The electron affinity of nitrogen is not positive, as its atom forms no stable anion.

Tables give the electron affinity of astatine as 233 kJ/mol.

The element platinum has an electron affinity of 205 kJ/mol.

What is the electron affinity of mercury? It is zero or negative, since the atom doesn't bind an extra electron.

The element dysprosium has an electron affinity of 1.5 kJ/mol.

What is the electron affinity of barium? It is 14 kJ/mol.